With DFT (LDA), we obtain for CsSnSb (P3m1) a volume of 38.5 Å^3/atom.
Calculations on Pu2Ni17 (P63/mmc) with DFT-r2SCAN yield a volume of 12.3 Å^3/atom. Measurements on it find a volume of 12.55 Å³/atom (diffraction).
With DFT-r2SCAN, we obtain for Co3PtAl4 (P4/mmm) a volume of 12.2 Å^3/atom.
Calculations on Dy₃₁O₄₈Sb (R3) with DFT-r2SCAN yield a volume of 14.9 Å^3/atom.
With DFT-r2SCAN, we obtain for As₂Hf₃Sc (P-4m2) a volume of 18.8 Å^3/atom.
Calculations on Fe₂Re₄O₁₆(O₂)·12H₂O (P-1) with r²SCAN+rVV10 yield a volume of 10.9 Å^3/atom.
With PET-MAD-S 1.6+D3(BJ) (machine-learned potential), we obtain for ordered In₀.₂₅Al₀.₇₅S (P6₃mc) a volume of 22.7 Å^3/atom.
Calculations on Cu₃HgPd (C2/c) with MACE-MPA-0 (machine-learned potential) yield a volume of 14.5 Å^3/atom.
Calculations on Al₂MgSe₂Te₂ (C2) with DFT-HSE06 yield a volume of 29.1 Å^3/atom.
With DFT-r2SCAN, we obtain for MgNi6ZnN2 (Fm-3m) a volume of 10.6 Å^3/atom.
Calculations on NiPt₂Ta (I-4m2) with DFT-PBEsol yield a volume of 14.3 Å^3/atom.
Calculations on ordered K₀.₅Li₀.₅GaBr₄ (R-3) with r²SCAN+rVV10 yield a volume of 29.4 Å^3/atom.